Computed values

C7H15N3O5 in No. 4 | r²SCAN+rVV10 | atomic volume: 7.9 Å³/atom
manganese carbide (Mn2C) in No. 194 | HISS | atomic volume: 8.3 Å³/atom
ZnInAsSe in No. 160, +1.5% biaxial strain in the (0001) plane | SevenNet-0 (machine-learned potential) | atomic volume: 27.4 Å³/atom
CsLi2SbI6 in No. 148 | r²SCAN+rVV10 | atomic volume: 43.8 Å³/atom
aluminum vanadium nitride (AlVN2) in No. 194 | r²SCAN | atomic volume: 8.3 Å³/atom
calcium nickel copper silicide (CaNiCuSi2) in No. 119 | MS-B86bl | atomic volume: 15.7 Å³/atom
Ti3MoAl2 in P-3m1 | EAM (force field) | atomic volume: 17.7 Å³/atom
W3Al2Si4 in C2 | PET-MAD-S 1.6 (machine-learned potential) | atomic volume: 13.8 Å³/atom
C6H16N2S4W in No. 2 | r²SCAN+rVV10 | atomic volume: 10.8 Å³/atom [lab value: volume = 11.14 Å³/atom (293 K, diffraction)]
Heusler TiFe2Sn in Fm-3m | HSEsol | atomic volume: 12.9 Å³/atom [lab value: volume = 14.01 Å³/atom (diffraction)]
strontium palladium silicide (SrPd3Si2) in No. 12 | r²SCAN | atomic volume: 18.2 Å³/atom
hafnium chromium germanide (HfCrGe) in No. 139 | r²SCAN | atomic volume: 16.8 Å³/atom
Hf2TeSe2S in No. 10 | r²SCAN | atomic volume: 28.1 Å³/atom
SrCaRhGa in R3m | r²SCAN+rVV10 | atomic volume: 30.1 Å³/atom
barium indium oxide (Ba3In2O6) in No. 139 | r²SCAN | atomic volume: 17.4 Å³/atom [lab value: volume = 17.33 Å³/atom (diffraction)]
K2NiBr2Cl2 in Fmmm | r²SCAN+U+rVV10 | atomic volume: 30.1 Å³/atom